DFT results

MoPt2Se6 (C2/m, No. 12) was studied in r2SCAN+rVV10, where its volume equals 21.6 Å³ per atom.
ZrSiS (P4/nmm, No. 129) was studied in DFT-PBEsol, where its volume equals 16.6 Å³ per atom. Experiment gives it a volume of 16.86 Å³/atom (diffraction).
Au3In (Pm-3m) was studied in r2SCAN+rVV10, where its volume equals 18.2 Å³ per atom. Experimentally, Au3In (Pmmn) has a volume of 17.98 Å³/atom (diffraction).
Within DFT-r2SCAN, KTi3S6 (R-3) is found to have a volume of 24.3 Å³ per atom.
Within r2SCAN+rVV10, a chemically disordered alloy of HgZnSe (Hg content 62.9%) (F-43m, No. 216) is found to have a volume of 26.3 Å³ per atom.
Bi2CuInO6 (P2/m, No. 10) was studied in r2SCAN+rVV10, where its volume equals 13.4 Å³ per atom.
V2Rh2ZnIn (P4mm, No. 99) was studied in DFT-PBEsol, where its volume equals 14.8 Å³ per atom.
Tl2ZnF4 (I4/mmm, No. 139) was studied in DFT-HSE06, where its volume equals 17.5 Å³ per atom.
BN (P-6m2) (at 4.5 GPa) was studied in optB86b-vdW, where its volume equals 8.1 Å³ per atom. In experiments on BN (F-43m) at ambient pressure, the volume is 5.91 Å³/atom (diffraction).
Within PET-OMat-S (machine-learned potential), TaPd2Ni (I4/mmm, No. 139) is found to have a volume of 14.5 Å³ per atom.
AcMg4Tl2 (P42/mnm, No. 136) was studied in DFT-r2SCAN, where its volume equals 26.5 Å³ per atom.
Within DFT-r2SCAN, Ag2Si2O5 (Pbcn, No. 60) is found to have a volume of 14.0 Å³ per atom.